Simulation summary

Formula; Symmetry; System; experimental value; Method; Calculated minimum vertical band gap [eV]
GaScN₂; R3̄m, No. 166; +2% uniaxial strain along [0001]; -; HSE; 4.034
α-uranium trioxide (101̄0) surface; P3̄m1, No. 164; 16.3 Å film; bulk UO3 (P21): band gap 2.17 eV (experimental value quoted from Idriss); GGA-PBEsol; 1.750
TaLiN₂; R3̄m, No. 166; -; -; GGA-PBEsol; 1.937
CuPt-ordered AlGaAs₂; -; at 2 GPa; -; DD-RSH-CAM; 1.940
AgSbS16F6; C2/c; at 1.5 GPa; -; r2SCAN+D3(BJ)-ATM; 2.737
GeSi₇C₈; P4̄m2, No. 115; on the lattice of SnSi7C8; -; DD-RSH-CAM; 2.500
HfCs₂Cl₄Br₂; C2/m, No. 12; -; -; HSE; 5.014
CdCuAgSiSe₄; I4̄, No. 82; on the lattice of AgCuCdGeSe4; -; r²SCAN; 0.567